| compound | symmetry | system | functional | result | experiment |
|---|---|---|---|---|---|
| NiPt | No. 47 | - | DFT (r2SCAN) | energy above hull (E<sub>hull</sub>) 63 meV atom⁻¹; atomisation energy per atom 5.24 eV per atom; electronic density of states at the Fermi level N(E<sub>F</sub>) 1.09 per eV per atom; unrenormalized Sommerfeld coefficient γ<sub>0</sub> 5.16 mJ/(mol K²); density 15.94 g cm⁻³; formation energy with SOC -0.063 eV per atom | NiPt (P4/mmm): formation enthalpy -19 kJ/mol (298 K, calorimetry); Pt0.5Ni0.5 (alloy, disordered fcc, Fm-3m): Sommerfeld coefficient 12.81 mJ/(mol K²) (polycrystal, disordered, low-temperature specific heat) |
| AgPdScY | No. 99 | - | DFT (r2SCAN) | energy above hull (E<sub>hull</sub>) 33 meV atom⁻¹; atomisation energy per atom 4.36 eV per atom; electronic density of states at the Fermi level N(E<sub>F</sub>) 0.77 per eV per atom; unrenormalized Sommerfeld coefficient γ<sub>0</sub> 7.24 mJ/(mol K²); density 6.98 g cm⁻³ | - |
| CoCu<sub>2</sub>Se<sub>4</sub> | No. 74 | - | DFT (r2SCAN) | energy above hull (E<sub>hull</sub>) 49 meV atom⁻¹; atomisation energy per atom 3.45 eV per atom; electronic density of states at the Fermi level N(E<sub>F</sub>) 0.60 per eV per atom; unrenormalized Sommerfeld coefficient γ<sub>0</sub> 9.87 mJ/(mol K²); density 6.46 g cm⁻³ | - |
| O<sub>6</sub>PaRa<sub>2</sub>Sr | No. 12 | - | DFT (r2SCAN) | energy above hull (E<sub>hull</sub>) 8 meV atom⁻¹; atomisation energy per atom 5.95 eV per atom; electronic density of states at the Fermi level N(E<sub>F</sub>) 0.37 per eV per atom; unrenormalized Sommerfeld coefficient γ<sub>0</sub> 8.8 mJ/(mol K²); density 7.80 g cm⁻³; formation energy with SOC -3.166 eV per atom | - |
| Al<sub>7</sub>Cu<sub>2</sub>Rh | No. 128 | - | DFT (r2SCAN) | energy above hull (E<sub>hull</sub>) 9 meV atom⁻¹; atomisation energy per atom 4.24 eV per atom; electronic density of states at the Fermi level N(E<sub>F</sub>) 0.23 per eV per atom; unrenormalized Sommerfeld coefficient γ<sub>0</sub> 5.3 mJ/(mol K²); density 4.64 g cm⁻³ | - |
| Cd4AsP7 | P2 | - | DFT (PBEsol) | orientation-averaged linear thermal expansion coefficient α<sub>L</sub>(300 K) 7.616 ppm/K; average Grüneisen parameter at 300 K 0.701; C<sub>p</sub> at 300 K 268.4 J/(mol K); S(298.15 K) 376.9 J/(mol K) | - |
| InLa<sub>2</sub>Ni<sub>2</sub> | No. 127 | - | DFT (r2SCAN) | S<sub>vib</sub>(50 K) 44.0 J/(mol K); S<sub>vib</sub>(100 K) 108.0 J/(mol K); S<sub>vib</sub>(200 K) 187.5 J/(mol K); S<sub>vib</sub>(298 K) 236.0 J/(mol K); S<sub>vib</sub>(600 K) 322.5 J/(mol K); S<sub>vib</sub>(1000 K) 386.0 J/(mol K) | - |
| Ba<sub>4</sub>O<sub>12</sub>Pt<sub>3</sub>Y | No. 12 | - | DFT (r2SCAN) | energy above hull (E<sub>hull</sub>) 7 meV atom⁻¹; atomisation energy per atom 5.29 eV per atom; electronic density of states at the Fermi level N(E<sub>F</sub>) 0.40 per eV per atom; unrenormalized Sommerfeld coefficient γ<sub>0</sub> 18.8 mJ/(mol K²); density 7.78 g cm⁻³; formation energy with SOC -2.137 eV per atom | - |
| SrCa8Ir2 | C2/m | - | DFT (r2SCAN) | energy above hull (E<sub>hull</sub>) 53 meV atom⁻¹; atomisation energy per atom 3.17 eV per atom; electronic density of states at the Fermi level N(E<sub>F</sub>) 0.65 per eV per atom; unrenormalized Sommerfeld coefficient γ<sub>0</sub> 16.8 mJ/(mol K²); density 3.45 g cm⁻³; formation energy with SOC -0.179 eV per atom | - |
| LaMn2Al10 | Cmcm | - | DFT (r2SCAN) | energy above hull (E<sub>hull</sub>) 0.0 meV atom⁻¹; atomisation energy per atom 3.86 eV per atom; electronic density of states at the Fermi level N(E<sub>F</sub>) 0.37 per eV per atom; unrenormalized Sommerfeld coefficient γ<sub>0</sub> 11.4 mJ/(mol K²); density 3.97 g cm⁻³ | - |
| CaBi2HfO6 | R3 | - | DFT (r2SCAN) | heat capacity at constant volume (50 K) 49 J/(mol K); heat capacity at constant volume (100 K) 103 J/(mol K); heat capacity at constant volume (200 K) 175 J/(mol K); heat capacity at constant volume (298 K) 208 J/(mol K); heat capacity at constant volume (600 K) 237 J/(mol K); heat capacity at constant volume (1000 K) 245 J/(mol K) | - |
| Ru<sub>5</sub>Ta<sub>2</sub>V | No. 55 | - | DFT (r2SCAN) | energy above hull (E<sub>hull</sub>) 0.0 meV atom⁻¹; atomisation energy per atom 6.89 eV per atom; electronic density of states at the Fermi level N(E<sub>F</sub>) 0.35 per eV per atom; unrenormalized Sommerfeld coefficient γ<sub>0</sub> 6.72 mJ/(mol K²); density 13.06 g cm⁻³; formation energy with SOC -0.388 eV per atom | - |
| AsRh<sub>5</sub>Zr<sub>2</sub> | No. 55 | - | DFT (r2SCAN) | energy above hull (E<sub>hull</sub>) 0.0 meV atom⁻¹; atomisation energy per atom 6.06 eV per atom; electronic density of states at the Fermi level N(E<sub>F</sub>) 0.05 per eV per atom; unrenormalized Sommerfeld coefficient γ<sub>0</sub> 0.88 mJ/(mol K²); density 10.46 g cm⁻³ | - |
| Sr2NiIr3Sb4 | P-4m2 | - | DFT (r2SCAN) | energy above hull (E<sub>hull</sub>) 40 meV atom⁻¹; atomisation energy per atom 4.55 eV per atom; electronic density of states at the Fermi level N(E<sub>F</sub>) 0.53 per eV per atom; unrenormalized Sommerfeld coefficient γ<sub>0</sub> 12.6 mJ/(mol K²); density 9.79 g cm⁻³; formation energy with SOC -0.557 eV per atom | - |
| HfRhAs | - | (10-10) film, about 11 Å thick (on the ordered crystal's own axes), with Ti for the outermost Hf | PBEsol+DMFT | electronic specific-heat coefficient γ 5.910 mJ/(mol K²) | - |
| GaPtZn | No. 129 | - | DFT (r2SCAN) | energy above hull (E<sub>hull</sub>) 44 meV atom⁻¹; atomisation energy per atom 3.86 eV per atom; electronic density of states at the Fermi level N(E<sub>F</sub>) 0.37 per eV per atom; unrenormalized Sommerfeld coefficient γ<sub>0</sub> 2.64 mJ/(mol K²); density 10.58 g cm⁻³; formation energy with SOC -0.508 eV per atom | - |
| Ir<sub>4</sub>Mo<sub>5</sub>Ni | No. 123 | - | DFT (r2SCAN) | energy above hull (E<sub>hull</sub>) 55 meV atom⁻¹; atomisation energy per atom 6.35 eV per atom; electronic density of states at the Fermi level N(E<sub>F</sub>) 0.62 per eV per atom; unrenormalized Sommerfeld coefficient γ<sub>0</sub> 14.6 mJ/(mol K²); density 15.05 g cm⁻³; formation energy with SOC -0.224 eV per atom | - |
| Al<sub>6</sub>NbPt<sub>3</sub>Ta<sub>2</sub> | No. 65 | - | PBEsol+DMFT | electronic specific-heat coefficient γ 12.50 mJ/(mol K²) | - |
| WRuCoNi | Pmmm | +3% biaxial strain in the (001) plane, other dimensions held | PBEsol+DMFT | electronic specific-heat coefficient γ 19.544 mJ/(mol K²) | - |
| LaAuOS | Cmme | - | DFT (PBEsol) | min. optical phonon freq. at Γ (imag. as negative) 38.61 cm⁻¹; orientation-averaged linear thermal expansion coefficient α<sub>L</sub>(300 K) 11.48 ppm/K; average Grüneisen parameter at 300 K 1.473; C<sub>p</sub> at 300 K 91.44 J/(mol K); S(298.15 K) 131.44 J/(mol K) | - |
| CuGaGe | F-43m | - | PET-OMAD-S (machine-learned potential) | min. optical phonon freq. at Γ (imag. as negative) 147.8 cm⁻¹; orientation-averaged linear thermal expansion coefficient α<sub>L</sub>(300 K) 17.98 ppm/K; average Grüneisen parameter at 300 K 1.865; C<sub>p</sub> at 300 K 73.92 J/(mol K); S(298.15 K) 112.56 J/(mol K) | - |
| PrScSi | I4/mmm | - | DFT (r2SCAN) | energy above hull (E<sub>hull</sub>) 0.0 meV atom⁻¹; electronic density of states at the Fermi level N(E<sub>F</sub>) 0.51 per eV per atom; unrenormalized Sommerfeld coefficient γ<sub>0</sub> 3.60 mJ/(mol K²); density 4.75 g cm⁻³; total mag. moment w/o 4f contribution 1 μB per formula unit | - |
| AlLaNiPd | No. 164 | - | DFT (r2SCAN) | energy above hull (E<sub>hull</sub>) 71 meV atom⁻¹; atomisation energy per atom 4.76 eV per atom; electronic density of states at the Fermi level N(E<sub>F</sub>) 0.54 per eV per atom; unrenormalized Sommerfeld coefficient γ<sub>0</sub> 5.08 mJ/(mol K²); density 6.97 g cm⁻³ | - |
| Rh2Co | C2/m | +1.5% uniaxial strain along [010] | PBEsol+DMFT | electronic specific-heat coefficient γ 29.616 mJ/(mol K²) | - |
| B<sub>2</sub>CrIr<sub>2</sub>Ti | No. 189 | - | DFT (r2SCAN) | energy above hull (E<sub>hull</sub>) 46 meV atom⁻¹; atomisation energy per atom 6.46 eV per atom; electronic density of states at the Fermi level N(E<sub>F</sub>) 0.31 per eV per atom; unrenormalized Sommerfeld coefficient γ<sub>0</sub> 4.38 mJ/(mol K²); density 12.41 g cm⁻³; formation energy with SOC -0.658 eV per atom | - |
| Al<sub>4</sub>CuGa<sub>3</sub>Sr<sub>2</sub> | No. 115 | - | DFT (r2SCAN) | energy above hull (E<sub>hull</sub>) 49 meV atom⁻¹; atomisation energy per atom 3.42 eV per atom; electronic density of states at the Fermi level N(E<sub>F</sub>) 0.28 per eV per atom; unrenormalized Sommerfeld coefficient γ<sub>0</sub> 6.7 mJ/(mol K²); density 4.50 g cm⁻³ | - |
| NdScGe | I4/mmm | - | DFT (r2SCAN) | S<sub>vib</sub>(50 K) 12.3 J/(mol K); S<sub>vib</sub>(100 K) 40.8 J/(mol K); S<sub>vib</sub>(200 K) 84.3 J/(mol K); S<sub>vib</sub>(298 K) 112.2 J/(mol K); S<sub>vib</sub>(600 K) 163.5 J/(mol K); S<sub>vib</sub>(1000 K) 201.6 J/(mol K) | - |
| Mg2ZnIn | P4/mmm | - | DFT (r2SCAN) | energy above hull (E<sub>hull</sub>) 69 meV atom⁻¹; atomisation energy per atom 1.90 eV per atom; electronic density of states at the Fermi level N(E<sub>F</sub>) 0.34 per eV per atom; unrenormalized Sommerfeld coefficient γ<sub>0</sub> 3.20 mJ/(mol K²); density 4.74 g cm⁻³ | - |
| Zr4BN2 | C2/m | - | r2SCAN, harmonic | ratio of upper to lower edge energy of the lowest-energy phonon gap with the r2SCAN meta-GGA (taken as 1 if gapless) 1.59; r2SCAN-calculated energy of zero-point motion 59.4 meV atom⁻¹; DFT (r2SCAN) vibrational entropy at T = 298 K 142.8 J/(mol K) | - |
| BaP<sub>5</sub> | No. 11 | - | r2SCAN+rVV10 | energy above hull (E<sub>hull</sub>) 82 meV atom⁻¹; atomisation energy per atom 3.84 eV per atom; electronic density of states at the Fermi level N(E<sub>F</sub>) 0.33 per eV per atom; unrenormalized Sommerfeld coefficient γ<sub>0</sub> 4.62 mJ/(mol K²); density 3.34 g cm⁻³ | - |
| Pt<sub>2</sub>TaZn<sub>2</sub> | No. 65 | - | DFT (r2SCAN) | energy above hull (E<sub>hull</sub>) 96 meV atom⁻¹; atomisation energy per atom 4.95 eV per atom; electronic density of states at the Fermi level N(E<sub>F</sub>) 0.31 per eV per atom; unrenormalized Sommerfeld coefficient γ<sub>0</sub> 3.70 mJ/(mol K²); density 15.6 g cm⁻³; formation energy with SOC -0.485 eV per atom | - |
| Ba<sub>2</sub>Ga<sub>3</sub>Si | No. 187 | - | DFT (r2SCAN) | energy above hull (E<sub>hull</sub>) 30 meV atom⁻¹; atomisation energy per atom 3.43 eV per atom; electronic density of states at the Fermi level N(E<sub>F</sub>) 0.52 per eV per atom; unrenormalized Sommerfeld coefficient γ<sub>0</sub> 7.32 mJ/(mol K²); density 5.09 g cm⁻³ | - |